First-principles data

r2SCAN meta-GGA run on TaRhIr in P6₃/mmc finished: ΔE_hull = 82 meV per atom, cohesive energy (E_coh) = 7.44 eV/atom, DOS(EF) = 0.65 per eV per atom, Sommerfeld parameter γ from the bare DOS at EF = 4.59 mJ/(mol K²), density = 17.36 g/cm3, E_form (SOC) = -0.601 eV/atom
r²SCAN+rVV10 run on amorphous Si69P21Al10 oxide (remark: a learned potential made the glass) finished: phonon contribution to the entropy at 300 K = 1.72 k_B per atom, zero-point energy = 104 meV per atom
PBEsol+DMFT run on Ca₂Co₃Pt in R3̄m finished: Sommerfeld coefficient γ = 137.28 mJ/(mol K²)
r2SCAN meta-GGA run on Mn7Pd9 in I4/mmm finished: ΔE_hull = 0.0 meV per atom, cohesive energy (E_coh) = 4.24 eV/atom, DOS(EF) = 0.25 per eV per atom, Sommerfeld parameter γ from the bare DOS at EF = 9.4 mJ/(mol K²), density = 9.43 g/cm3
PBEsol+DMFT run on Hf₂MnRh in Fm3̄m finished: Sommerfeld coefficient γ = 4.572 mJ/(mol K²)
PBEsol+DMFT run on Ti2CrZn in P4/mmm finished: Sommerfeld coefficient γ = 9.728 mJ/(mol K²)
PBEsol+DMFT run on WRuCo₄ in F4̄3m finished: Sommerfeld coefficient γ = 63.66 mJ/(mol K²)
PET-OMAD-S (machine-learned potential) run on xenotime-type LuPO₄ finished: αV/3 (300 K) = -0.374 10⁻⁶/K, CTE perpendicular to c at 300 K = 0.709 10⁻⁶/K, αc at 300 K = -2.542 10⁻⁶/K, thermodynamic Grüneisen parameter γth at 300 K = -0.050, molar heat capacity at constant pressure and 300 K = 103.92 J/(mol K), S(298.15 K) = 110.94 J/(mol K); vs experiment: linear thermal expansion coefficient 6.2 10⁻⁶/K (zircon, 293 to 1273 K, dilatometer), linear thermal expansion coefficient 6 10⁻⁶/K (in the basal plane, 298 to 1273 K, high-temperature powder XRD), linear thermal expansion coefficient 7.25 10⁻⁶/K (zircon, along c, 298 to 1273 K, high-temperature XRD), heat capacity 99.72 J/(mol K) (298.15 K, fit to adiabatic and drop calorimetry), standard entropy 99.72 J/(mol K) (298.15 K, adiabatic calorimetry)
r2SCAN meta-GGA run on Ba3MgPt2O9 in P-3m1 finished: phonon contribution to the entropy (T = 50 K) = 28 J/(mol K), phonon contribution to the entropy (T = 100 K) = 108 J/(mol K), phonon contribution to the entropy (T = 200 K) = 256 J/(mol K), phonon contribution to the entropy (T = 298 K) = 374 J/(mol K), phonon contribution to the entropy (T = 600 K) = 609 J/(mol K), phonon contribution to the entropy (T = 1000 K) = 795 J/(mol K)
r2SCAN meta-GGA run on ZrMn4Al in F-43m finished: ΔE_hull = 82 meV per atom, cohesive energy (E_coh) = 3.83 eV/atom, DOS(EF) = 0.71 per eV per atom, Sommerfeld parameter γ from the bare DOS at EF = 10.02 mJ/(mol K²), density = 6.30 g/cm3
r2SCAN meta-GGA run on SrMg₆Zn₂ in P4/mmm finished: ΔE_hull = 7 meV per atom, cohesive energy (E_coh) = 1.78 eV/atom, DOS(EF) = 0.45 per eV per atom, Sommerfeld parameter γ from the bare DOS at EF = 9.54 mJ/(mol K²), density = 2.87 g/cm3
PBEsol+DMFT run on RhGa₂Al₆ in P6̄2m finished: Sommerfeld coefficient γ = 5.031 mJ/(mol K²)
r²SCAN+rVV10 run on Cs2Y2PaSe6 in C2/m finished: phonon contribution to the entropy (T = 50 K) = 80 J/(mol K), phonon contribution to the entropy (T = 100 K) = 199 J/(mol K), phonon contribution to the entropy (T = 200 K) = 365 J/(mol K), phonon contribution to the entropy (T = 298 K) = 470 J/(mol K), phonon contribution to the entropy (T = 600 K) = 658 J/(mol K), phonon contribution to the entropy (T = 1000 K) = 798 J/(mol K)
PBEsol+DMFT run on Fe3CoMn2 in P4/mmm, at 2.5 GPa finished: Sommerfeld coefficient γ = 41.028 mJ/(mol K²)
r2SCAN meta-GGA run on Sc₂ZnAl₃ in Fmmm finished: ΔE_hull = 16 meV per atom, cohesive energy (E_coh) = 3.88 eV/atom, DOS(EF) = 0.43 per eV per atom, Sommerfeld parameter γ from the bare DOS at EF = 6.06 mJ/(mol K²), density = 3.64 g/cm3
PBEsol+DMFT run on TiAl₂Si in I4̄m2, with the lattice vectors of ZrAl₂Si finished: Sommerfeld coefficient γ = 3.476 mJ/(mol K²)
r2SCAN meta-GGA run on LaFe₂Ga₂C in P4/mmm finished: ΔE_hull = 174 meV per atom, cohesive energy (E_coh) = 4.66 eV/atom, DOS(EF) = 0.42 per eV per atom, Sommerfeld parameter γ from the bare DOS at EF = 5.88 mJ/(mol K²), density = 7.28 g/cm3
r2SCAN meta-GGA run on Na4(AsO4)(OH) in Pnma finished: Cv (T = 50 K) = 42 J/(mol K), Cv (T = 100 K) = 108 J/(mol K), Cv (T = 200 K) = 178 J/(mol K), Cv (T = 298 K) = 211 J/(mol K), Cv (T = 600 K) = 248 J/(mol K), Cv (T = 1000 K) = 260 J/(mol K)
r2SCAN meta-GGA run on MnNiRhGa in F4̄3m finished: ΔE_hull = 14 meV per atom, cohesive energy (E_coh) = 4.57 eV/atom, DOS(EF) = 0.27 per eV per atom, Sommerfeld parameter γ from the bare DOS at EF = 2.52 mJ/(mol K²), density = 9.15 g/cm3
r2SCAN meta-GGA run on CaPd₄Sn₂ in I4/mcm finished: ΔE_hull = 0.0 meV per atom, cohesive energy (E_coh) = 4.25 eV/atom, DOS(EF) = 0.35 per eV per atom, Sommerfeld parameter γ from the bare DOS at EF = 5.88 mJ/(mol K²), density = 8.52 g/cm3, E_form (SOC) = -0.668 eV/atom
DFT (PBEsol) run on ScTi in Pmma finished: αV/3 (300 K) = 7.846 10⁻⁶/K, thermodynamic Grüneisen parameter γth at 300 K = 0.897, molar heat capacity at constant pressure and 300 K = 49.08 J/(mol K), S(298.15 K) = 64.18 J/(mol K)
PBEsol+DMFT run on Mn₂CoAl₂B₂ in Cmmm finished: Sommerfeld coefficient γ = 23.058 mJ/(mol K²)
PBEsol+DMFT run on Sc3ZrTi2Co6 in Cmmm finished: Sommerfeld coefficient γ = 50.60 mJ/(mol K²)
PBEsol+DMFT run on V₃PtB₄ in Pmmm, +3% (001) biaxial strain, out-of-plane dimension fixed finished: Sommerfeld coefficient γ = 22.408 mJ/(mol K²)